formula	symmetry	case	method	remark	result	expt.
Sr3Sc(BO3)3	R-3	-	r2SCAN meta-GGA	-	first-neighbor distance r(B–O) 1.36 Å; first-neighbor distance r(Sc–O) 2.08 Å; first-neighbor distance r(Sr–O) 2.51 Å	-
NbV3C4	Pmmm	-	MACE-MPA-0 (machine-learned potential)	-	formation energy per atom -0.43 eV/atom	-
Ti5NbPd4	P4/mmm	-	r2SCAN meta-GGA	-	plasma frequency ωp 2.59 eV; vF,rms 2.17 ×10⁵ m/s; bulk resistivity × electron mean free path 17.4 ×10⁻¹⁶ Ω m²; minimum plasma frequency 2.12 eV; max. plasma freq. 2.80 eV; electrical resistivity times electron mean free path (ρ·λ) for transport along the best axis 14.8 ×10⁻¹⁶ Ω m²	-
MoSe1.5Te0.5	P6_3/mmc	configurationally random alloy	HSE06 hybrid DFT	-	computed electronic band gap Eg with SOC included 1.34 eV; computed direct band gap 1.69 eV; computed bowing parameter b of the energy gap -0.04 eV	MoSe1.5Te0.5 (alloy, P63/mmc): optical gap = 1.42 eV (1 layer, photoluminescence peak)
ZrPd2Bi	P4/mmm	-	r2SCAN meta-GGA	-	Zr 4d partial density of states at the Fermi level per eV per Zr atom 0.61; Pd 4d partial density of states at the Fermi level per eV per Pd atom 0.14; Bi 6s partial density of states at the Fermi level per eV per Bi atom 0.029; Bi 6p partial density of states at the Fermi level per eV per Bi atom 0.29	-
HfZrO4	Pc	Al-Sc pair (Al(Hf)–Sc(Hf)), an ordered alloy	PBE0	-	association energy (Al(Hf)[1−] + Sc(Hf)[1−] -> (Al(Hf)–Sc(Hf))[2−], energy released on pairing) -0.08 eV	-
CaMgSi	Pnma	Ca-site La (La(Ca))	r²SCAN with HSE06 band edges	-	(1+/0) charge transition level above the VBM 0.28 eV; (1+/0) charge transition level below the CBM 0.01 eV	-
SrAu2S2	I4_1/amd	-	r²SCAN+rVV10	-	abs(CQ) for S 14.4 MHz; maximum sulfur nuclear quadrupole resonance (NQR) frequency 7.21 MHz	-
CoPTe	Pmn2_1	neutral Te-on-P antisite defect (Te(P)), 24-atom cell, from the pure elements	DFT (PBEsol)	-	formation energy E_f 1.13 eV	-
Cs11K3	Immm	-	r2SCAN meta-GGA	-	E_coh per atom 0.69 eV/atom; density 1.65 g cm⁻³	-
C24H22I6S6	P-1	-	r²SCAN+rVV10	-	number of electrons in occupied 2p states per C atom 3.1; number of electrons in occupied 1s states per H atom 0.7; normalized first moment of the occupied H 1s projected density of states about the VBM -5.82 eV; number of electrons in occupied 3p states per S atom 3.8; number of electrons in occupied 5p states per I atom 5.2; normalized first moment of the occupied I 5p projected density of states about the VBM -1.32 eV	-
La3CuSn2(0 0 1) surface	Pnma	-	r²SCAN+rVV10	-	E_surf 1.02 J m⁻²	-
SrSc2O4	Pnma	Sc-site Zr (Zr(Sc)), site 4c at 0.08 0.25 0.89	r²SCAN with HSE06 band edges	further charges may be stable	number of unpaired electrons (q = +1) 0.00; number of unpaired electrons (q = 0) 1	-
Rh3Co7	Amm2	(110) surface, 7.8 Å film	r2SCAN meta-GGA	-	electronic DOS in a window of about ±0.2 eV centered on the Fermi energy 0.762 states/eV per atom; spin polarization P close to the Fermi level -60.91 %; maximum site-projected spin moment 2.206 μ_B	-
VCo4Pt	P6/mmm	-	r2SCAN meta-GGA	-	interband imaginary permittivity ε″ at 0.5 eV 74; interband imaginary permittivity ε″ at 0.75 eV 46; interband imaginary permittivity ε″ at 1 eV 36; interband imaginary permittivity ε″ at 1.25 eV 32; interband imaginary permittivity ε″ at 1.5 eV 36; interband imaginary permittivity ε″ at 2 eV 30	-
Rb3SeI	Pnma	-	r²SCAN+rVV10	-	Se-site Vzz 2.77 ×10²¹ V/m²; Se quadrupolar asymmetry parameter ηQ 0.50; I-site Vzz 4.54 ×10²¹ V/m²; I quadrupolar asymmetry parameter ηQ 0.85; abs(CQ) for I 75.6 MHz; maximum iodine nuclear quadrupole resonance (NQR) frequency 20.5 MHz	-